crystal  symmetry  case  experimental value  theory  remark  result
VRhS$_{3}$  P3  -  -  r2SCAN+rVV10  the magnetic order is undecided  highest magnetic moment on any atom 1.86 Bohr magnetons; spontaneous magnetization 0.11 T; abs((N_↑ − N_↓)/(N_↑ + N_↓)) at E$_{F}$ 35 %; energy of the lowest non-ferromagnetic order relative to the ferromagnetic state -23 meV per magnetic atom
NiCoAcBaC$_{4}$  P4$_{1}$  temperature: 300  -  Boltzmann equation in PET-MAD, on a structure that the potential relaxed and DFT didn't  -  isotropic average of the lattice thermal conductivity κ$_{l}$ at 300 K from MLP-based BTE calculations 1.48 W/mK; κ$_{L}$ along the highest-κ$_{L}$ direction (BTE, MLIP, 300 K) 1.59 W/mK; MLIP-BTE phonon thermal conductivity at 300 K, minimised over all directions 1.27 W/mK; lattice thermal conductivity anisotropy ratio κ$_{max}$/κ$_{min}$ at 300 K (BTE, machine-learned potential) 1.25; average isotopically pure lattice thermal conductivity at 300 K (BTE, machine-learning potential) 1.49 W/mK; MLIP-BTE average phonon linewidth normalized by frequency at 300 K 3.14 %
ScPSe$_{4}$  P$\bar{1}$  -  -  r2SCAN + SOC  The undoped crystal's own electrons and holes change the coefficient by 10 μV/K or more up to 10¹⁸ per cm³ at 900 K, and the second set's often at heavier doping and lower temperature too. Those values hang on the gap, and on giving electrons and holes the same relaxation time. r2SCAN usually makes a gap too narrow. HSE06 gives these bands a gap of 1.72 eV  undoped Seebeck coefficient at 600 K -256 μV K⁻¹; undoped Seebeck coefficient at 900 K -205 μV K⁻¹
KSnAs  P63mc  -  -  r2SCAN+rVV10  -  formation enthalpy -0.50 eV atom⁻¹
PbSi$_{5}$  C2/m  +1.2% biaxial strain parallel to (001)  -  r2SCAN meta-GGA  -  frequency of the lowest Γ-point optical mode (negative values denote imaginary frequencies) 42.08 cm-1
C2H6AlCl3Se  Pbcm  -  volume = 15.76 Å³/atom (100 K, diffraction)  r2SCAN+rVV10  -  V/N 15.2 Å3/atom
Co$_{4}$CaSb$_{12}$  Im$\bar{3}$  -  -  r2SCAN meta-GGA  -  Ca 3d contribution to N(E$_{F}$) in states per eV per Ca atom 0.22; Co 3d contribution to N(E$_{F}$) in states per eV per Co atom 0.60; Sb 5s contribution to N(E$_{F}$) in states per eV per Sb atom 0.075; Sb 5p contribution to N(E$_{F}$) in states per eV per Sb atom 0.22
Al$_{3}$NiZr$_{3}$Ge$_{2}$  P$\bar{6}$2m  -  -  r2SCAN meta-GGA  -  L* 76; CIELAB a* (+ red, − green) 4; b* coordinate in CIELAB colour space 1; metric chroma C*$_{ab}$ 4
alpha-SnO  P4/nmm  defect pair of K replacing Sn and Na replacing Sn  -  r2SCAN meta-GGA  -  binding energy ((K$_\text{Sn}$–Na$_\text{Sn}$)$^{2-}$ formed from K$_\text{Sn}^{1-}$ + Na$_\text{Sn}^{1-}$, > 0 is attractive) -0.18 eV
ZnAlON  Pmc21  -  -  r2SCAN meta-GGA  -  energy above the convex hull 59 meV/atom; cohesion energy 4.81 eV atom⁻¹; volumetric mass density 4.58 g/cm^3
W$_{3}$Ta  P2/m  -  -  r2SCAN meta-GGA  -  (1/ρ)(dρ/dT) at 300 K 0.37 % per K; electrical resistivity at 77 K 0.62 μΩ-cm; 8 nm wire resistivity at 300 K along the best of three axes 12 μΩ-cm; current-weighted carrier mean free path ℓ (300 K) 27 nm; Drude relaxation time at 300 K 27 fs; κ$_{e}$ (Wiedemann–Franz, 300 K) 160 W/mK
PtPdFe$_{2}$  P4/mmm  double counting: fixed, bands: r2scan, kelvin: 600  -  r2SCAN+DMFT at 600 K with a fixed double counting  -  magnetic-ion character at the poorer band edge in DMFT, set to 0 if gapless or if a wide band determines the gap 0.00 %; site-averaged persistent magnetic moment μ_Fe in DMFT 2.63 Bohr magnetons
SrCrF4  I4/mcm  (101) surface, ending in F over Cr, from the bulk band edges  -  HSE06 hybrid DFT  -  E$_{vac}$ − E$_{CBM}$ 1.73 eV
orthorhombic FeSi$_{2}$  -  Sb replacing Si, 16g site at (0.13, 0.23, 0.45), under growth conditions most favorable to the defect  -  r2SCAN with HSE06 band edges  further charges may be stable  ΔE$_{f}$(q = +1) with the Fermi energy at the VBM 1.60 eV; ΔE$_{f}$(q = 0) with the Fermi energy at the VBM 2.96 eV
LiSb2F7  Pnma  -  -  HSE06 hybrid DFT  -  calculated min. direct gap 5.98 eV; calculated energy gap including spin-orbit interaction 5.88 eV; calculated smallest direct gap including spin–orbit coupling (SOC) 5.93 eV
AuRb$_{2}$Cs$_{3}$Sb$_{2}$  R$\bar{3}$m  -  -  HSE06 hybrid DFT  -  V/N 44.0 Å3/atom
Tb$_{4}$N$_{2}$Se$_{3}$(31$\bar{2}$) surface  C2/m  N-terminated, with Tb$_{4}$Se$_{3}$ beneath  -  r2SCAN meta-GGA  -  surface energy per unit area 0.70 J m⁻²
Au$_{3}$Ni  P6$_{3}$/mmc  -  -  PET-OMat-S (machine-learned potential)  -  formation enthalpy 0.07 eV atom⁻¹
Np$_{2}$La$_{3}$O$_{10}$  P$\bar{1}$  -  -  r2SCAN+U  -  5d-projected electron count per La site in the occupied bands 1.1; VBM-referenced center of mass of the occupied La 5d partial DOS -3.07 eV; 4f-projected electron count per La site in the occupied bands 0.2; VBM-referenced center of mass of the occupied La 4f partial DOS -1.95 eV; 6d-projected electron count per Np site in the occupied bands 1.5; VBM-referenced center of mass of the occupied Np 6d partial DOS -3.82 eV
Si$_{2}$S$_{3}$Se  P$\bar{1}$  ordering with P$\bar{1}$ symmetry, 0% of pairs unlike  -  PET-OMat-S (machine-learned potential)  doubtful: it includes the strain energy of another functional's geometry  formation enthalpy -0.62 eV atom⁻¹
zinc telluride (110) [F$\bar{4}$3m] on a hafnium oxide (110) [Fm$\bar{3}$m] substrate  -  -  -  r2SCAN+rVV10  -  work of separation (WoS) 0.795 J m⁻²; minimum atom–atom distance between film and substrate 1.85 angstrom; dipole potential step across the interface 1.45 eV
D022 Al$_{3}$Ti  -  -  -  r2SCAN meta-GGA  -  λ$_{dip}$ (reflectance) 460 nm; reflectance at the local minimum of the reflection spectrum 52 %
Pt$_{3}$Sc$_{2}$Y  P4/mmm  -  -  r2SCAN meta-GGA  -  mean Bader charge on yttrium atoms 1.73 e; mean Bader charge on scandium atoms 1.68 e; mean Bader charge on platinum atoms -1.70 e
WNa$_{3}$O$_{4}$Cl  P4/nmm  structure relaxed at the r²SCAN level  -  G0W0@r2SCAN, plus r2SCAN's shift by spin-orbit coupling  -  calculated E$_{g}$ 7.70 eV
C2H6Se6  P21/c  -1% uniaxial strain along [010]  -  rVV10  -  harmonic mean of the directional hole effective masses 1.701 m₀; strain energy per atom 0.069 meV/atom; uniaxial tensile stress (negative in compression) -0.113 GPa
NaAgNpBr6  P-31c  -  -  r2SCAN+U  -  calculated E$_{g}$ 1.65 eV
CuAgO$_{2}$  P2/m  -  CuAgO2 (R-3m): volume = 12.39 Å³/atom (diffraction)  r2SCAN+U  -  V/N 12.6 Å3/atom
RaPd(SeO3)2  C2/c  -  -  r2SCAN meta-GGA  -  V$_{zz}$ at the Ra nucleus -13.4 ×10²¹ V/m²; η$_{Q}$(Ra) 0.35; V$_{zz}$ at the Se nucleus -34.0 ×10²¹ V/m²; η$_{Q}$(Se) 0.11
HfCa$_{6}$S$_{8}$  Fm$\bar{3}$m  T/K = 600  -  r2SCAN meta-GGA  -  κ$_{ph}$ 2.8 W/mK; lattice thermal conductivity κ$_{pure}$ of isotopically pure material 2.8 W/mK; phonon thermal conductivity for a grain size of 100 nm 2.1 W/mK; phononic thermal diffusivity 1.6 mm²/s; volumetric specific heat at constant volume 1.69 MJ/(m³ K); heat-capacity-weighted anharmonic linewidth (% of frequency) 2.4
Pd6SnTe2  I4mm  -  -  r2SCAN meta-GGA  -  imaginary part of the interband dielectric function at 0.5 eV 66; imaginary part of the interband dielectric function at 0.75 eV 51; imaginary part of the interband dielectric function at 1 eV 49; imaginary part of the interband dielectric function at 1.25 eV 37; imaginary part of the interband dielectric function at 1.5 eV 30; imaginary part of the interband dielectric function at 2 eV 18
Al$_{2}$Pt$_{3}$Zr(0001) surface  P6$_{3}$/mmc  Al-terminated, with Pt beneath  -  r2SCAN meta-GGA  -  E$_{vac}$ − E$_{F}$ 4.62 eV
V2Te3  P21/m  -  -  r2SCAN meta-GGA  -  Curie temperature (Tc) 352 K; magnetic transition temperature (MFA) 697 K; Weiss constant θ 484 K; energy span of the magnon dispersion 295 meV